Within DFT-r2SCAN, Nb5In2 in C2/m is found to have a volume of 19.0 Å³/atom.
Within DFT-r2SCAN, LiAcOTe in P4/nmm is found to have a volume of 23.3 Å³/atom.
Within vdW-DF3-opt1, K₂CaMgAs₂ in P4̄m2 is found to have a volume of 28.7 Å³/atom.
Within DFT-r2SCAN, Sc₃MgN in Pm is found to have a volume of 19.0 Å³/atom.
Within r2SCAN+rVV10, Zn₂Sn₂AsP₃ in C2 is found to have a volume of 23.0 Å³/atom.
C₁₃H₁₃N₃O₆ in P1̄ was studied in r2SCAN+rVV10, where its volume equals 9.0 Å³/atom.
PbCuO₂ in Cmmm was studied in vdW-DF-cx, where its volume equals 13.8 Å³/atom.
Within HSEsol, Hf₃Pt₂ in C2/m (remark: doubtful: this method may have relaxed the cell to another structure than the given one) is found to have a volume of 20.7 Å³/atom.
Within r2SCAN+rVV10, Dy₂HoIn₃Te₆ in C2/m is found to have a volume of 33.0 Å³/atom.
NaIn3P2Se2 in P-4m2 was studied in DFT-r2SCAN, where its volume equals 28.1 Å³/atom.
Within r2SCAN+rVV10, C₁₀H₁₃NOS in P1̄ is found to have a volume of 9.3 Å³/atom.
Ge₂S₃Te in P3m1 was studied in rVV10, where its volume equals 22.8 Å³/atom.
Within DFT-PBEsol, Ta₂W₃Al₆ in Amm2 is found to have a volume of 15.5 Å³/atom.
CuO in R3m was studied in DFT-PBEsol, where its volume equals 11.0 Å³/atom. Experimentally, CuO (C2/c) has a volume of 10.13 Å³/atom (diffraction).
Within r2SCAN+U, Mg₃Cr₂O₈ in C222₁ is found to have a volume of 10.9 Å³/atom.
Within PET-OMat-S (machine-learned potential), Sm₂ZnAl in Cmmm is found to have a volume of 24.5 Å³/atom.
Within DFT-r2SCAN, MnFe5Al4 in C2/m is found to have a volume of 12.9 Å³/atom.
Within r2SCAN+rVV10, GeAs₂Se₅ in P2 is found to have a volume of 28.2 Å³/atom.
Within DFT-PBEsol, Cr₄BC in P4/mbm is found to have a volume of 8.9 Å³/atom.
Within HSEsol, NiWS₄ in P2/c is found to have a volume of 15.6 Å³/atom.
C₈HF₇N₂ in P3₂ was studied in r2SCAN+rVV10, where its volume equals 11.4 Å³/atom.
Within r2SCAN+U, Y₂VO₅ in C2/c is found to have a volume of 14.0 Å³/atom.
Within r2SCAN+rVV10, LaSn2Bi in P4/mmm is found to have a volume of 28.5 Å³/atom.
KSbH₂Br₈ in P1̄ was studied in r2SCAN+rVV10, where its volume equals 30.0 Å³/atom.